Crystal & Space group & System & Method & Remark & Result & experiment \\
\hline
rhombohedral Ag$_3$Au$_3$Nb$_2$Te$_8$ & R3m & - & HSE06 & - & computed band gap 1.58 eV & - \\
Y2PtSe4 & P42/mnm & - & r2SCAN+rVV10 & - & density 6.19 g/cm³; energy above competing phases 55 meV/atom; cohesive energy 5.28 eV/atom & - \\
rhombohedral In$_4$AsBi$_3$ & R3m & on the lattice of Ga4AsBi3 & SevenNet-l3i5 (machine-learned potential) & without LO-TO splitting & highest zone-center phonon 215 cm-1 & - \\
tetragonal GeSiO$_4$ & P$\bar{4}$2$_1$m & -0.8% biaxial strain in the (100) plane & PBEsol & - & lowest optical phonon at the zone centre (negative if imaginary) 181.9 cm⁻¹; mean electronic relative permittivity 3.858; long-wavelength refractive index (mean over directions) 1.964 & - \\
CrTe2F & R-3m & - & HSE06 & - & computed band gap 0.00 eV & - \\
La0.5Bi0.5ScO3/LaInO3 on LaInO3(001) & - & - & a dielectric-dependent hybrid + spin-orbit coupling & this method failed a lab check: barrier for electrons & electron barrier from the first layer into the second 0.446 eV & - \\
monoclinic OsSbSe & P2$_1$/c & at 600 K & r2SCAN & - & lattice thermal conductivity 10 W/(m K); isotopically pure lattice thermal conductivity 10 W/(m K); lattice thermal conductivity in 100 nm grains 6.4 W/(m K); lattice thermal diffusivity 5.1 mm²/s; isochoric heat capacity 2.02 MJ/(m³ K); heat capacity weighted anharmonic linewidth percent of frequency 0.56 & - \\
xifengite (Fe$_5$Si$_3$) & - & - & r2SCAN & - & volume 11.4 Å³/atom & volume = 11.58 Å³/atom (diffraction) \\